TiCo2Sn (Fm-3m, Z = 4, diffraction) | experimental | volume of the unit cell 222.5 Å³, or 13.91 Å³ per atom